Calculated properties

| Crystal | Space group | System | Functional | Result | lab value |
|---|---|---|---|---|---|
| tetragonal LaMnSi | P4/nmm, tetragonal | neutral manganese vacancy (V_Mn), 24 atoms/cell | PBE | mean outward shift of the defect site's first shell of neighbours -0.252 Å; largest shift of a host atom 0.357 Å | - |
| orthorhombic K₂PdAs₂ | Cmcm, orthorhombic | - | r2SCAN | density 3.92 g/cm³; energy above competing phases -76 meV/atom | - |
| tetragonal Li₂SrSnS₄ | I4̄2m, tetragonal | - | r²SCAN+rVV10 | formation energy -1.4 eV/atom | - |
| orthorhombic TlAgHfTe₃ | Cmcm, orthorhombic | - | r2SCAN | calculated band gap 0.2 eV | - |
| rock-salt strontium selenide | Fm3̄m, cubic | - | r2SCAN | volume 31 Å³/atom | volume = 30.23 Å³/atom (diffraction) |
| trigonal AlGeTe | P3̄m1, trigonal | - | r²SCAN+rVV10 | density 4.47 g/cm³; energy above competing phases -35 meV/atom; cohesive energy 3.77 eV/atom | - |
| monoclinic palladium(II) bromide | C2/c, monoclinic | - | r²SCAN+rVV10 | density 5.50 g/cm³; energy above competing phases 21 meV/atom; cohesive energy 2.85 eV/atom | PdBr2 (P21/c): density = 5.17 g/cm³ (289 K), cohesive energy = 2.47 eV per atom (heats of formation) |
| tetragonal lithium manganese oxide | - | - | r²SCAN+U | largest atomic moment 3.02 μB; magnetisation 0.00 T; size of the spin polarisation at Fermi level 0.0 %; lead of parallel spins over the best other order -23 meV per magnetic atom | - |
| rhombohedral MnTcO₃ | R3c, rhombohedral | double counting: following, kelvin: 600 | PBEsol+DMFT at 600 K | magnetic ions' share of the states at the poorer edge of the gap by DMFT, taken as 0 if there is no gap or a wide band sets it 69 % | - |
| orthorhombic CsMnCrI₆ | Cmcm, orthorhombic | - | r2SCAN | largest atomic moment 4.42 μB; magnetisation 0.23 T; size of the spin polarisation at Fermi level 100 %; lead of parallel spins over the best other order 2 meV per magnetic atom | - |
| HgPd2F6 | P21/m | - | r2SCAN | density 6.33 g/cm³; energy above competing phases 45 meV/atom; cohesive energy 2.98 eV/atom | - |
| 0.5 µm of Ga4As3P, doped to 1e15 cm⁻³ | - | - | golden-rule ionisation rates on PBE orbitals with energies matched to HSE06 | electrons' ionisation threshold 3.24 eV | - |